First-principles data

Q: What does r2SCAN + spin-orbit coupling give for electron carriers in rhombohedral Ca3SiO5 (R3m, rhombohedral)?
A: The largest ratio of power factor to scattering time at 300 K is 2.9 ×10¹⁰ W/(m K² s), the largest ratio of power factor to scattering time at 600 K is 7.9 ×10¹⁰ W/(m K² s) and the largest ratio of power factor to scattering time at 900 K is 14 ×10¹⁰ W/(m K² s).

Task: estimate the r2SCAN+rVV10 result for Cs2LaCeS4 (P-3m1, trigonal).
Answer: effective valence band density of states (300 K) 1.2e+21 cm⁻³, E(VB) − E(VB−1) in the spin channel of the valence-band maximum 2.06 eV and absolute energy difference between the majority- and minority-spin VBMs 2.08 eV

Task: estimate the r2SCAN + spin-orbit coupling result for C10H14N2O5 (P1, triclinic).
Answer: valence-band spin-splitting energy 0.00 meV and SOC-induced conduction-band spin splitting 0.00 meV

Q: What does TM give for zinc substituting for magnesium in LiNbO3-type MgTiO3 (substitution level 1/8)?
A: The calculated maximum gap around the Fermi energy is 3.496 eV and the calculated HOMO-LUMO gap is 3.496 eV.
As measured, undoped MgTiO3 (R-3) has a band gap of 3.7 eV (298 K).

Q: What does r2SCAN with HSE06 band edges give for a hydrogen interstitial defect in TiO2-II (Pbcn, orthorhombic) (in the growth environment that most promotes this defect) (remark: further charges may be stable)?
A: The defect formation energy with EF halfway between the VBM and CBM is -0.17 eV.

Q: What does r2SCAN+SOC give for the (10-10) surface of Pd6Ge2S (P-62m) (6.0 Å film)?
A: The electronic density of states near the Fermi level (within about 0.2 eV) is 0.411 states/eV per atom.

Q: What does DFT-PBEsol give for Cd3Zn2Se3STe (Cm, monoclinic) (under uniaxial strain of +1% in the [010] direction)?
A: The lowest Γ-point phonon frequency excluding acoustic modes (imaginary reported as negative) is 31.88 1/cm.

Task: estimate the DFT-r2SCAN result for Ta2ZnAl (Amm2).
Answer: real part of the dielectric function at 633 nm 6.0 and ε2 at 633 nm 20

Q: What does r2SCANh give for V4O7 (P-1)?
A: The V/N is 10 Å3/atom.
Measurements on V4O7 (P-1) find a volume of 9.82 Å³/atom (diffraction).

Task: estimate the MACE-MPA-0 (machine-learned potential) result for In2Ge2O7 (Fd-3m, cubic).
Answer: V/N 11 Å3/atom
Measurements on In2Ge2O7 (C2/m) find a volume of 12.54 Å³/atom (diffraction).

Task: estimate the DFT-HSE06 result for BaCaMnS3 (Cmcm).
Answer: calculated min. direct gap 2.80 eV

Task: estimate the DFT-r2SCAN result for Sr2LaRh (R3m, rhombohedral).
Answer: formation enthalpy -0.3 eV/atom

Q: What does DFT-r2SCAN give for ZrO2 (P42/nmc) (+2% biaxial strain in the (100) plane, other dimensions held)?
A: The mean nearest-neighbour (NN) spacing is 2.076 Å, the d_min(Zr–first shell) is 2.070 Å and the maximum first-shell Zr–neighbour separation r_max is 2.089 Å.

Task: estimate the r2SCAN+rVV10 result for Sr8Bi5As (I-4, tetragonal).
Answer: elastic tensor component C11 70.4 GPa, elastic tensor component C12 15.6 GPa, elastic tensor component C13 17.2 GPa, elastic tensor component C33 62.6 GPa, elastic tensor component C44 10.0 GPa and elastic tensor component C66 15.7 GPa

Task: estimate the PET-OMat-S (machine-learned potential) result for the (11-20) facet of Au2Cu3InSn6 (R-3, rhombohedral) (d_slab = 7.5 Å).
Answer: specific surface energy 0.5 J m⁻²

Q: What does r2SCAN+rVV10 give for CrIrTe4 (C2/m, monoclinic)?
A: The magnetization M is 0.0 μ_B/atom.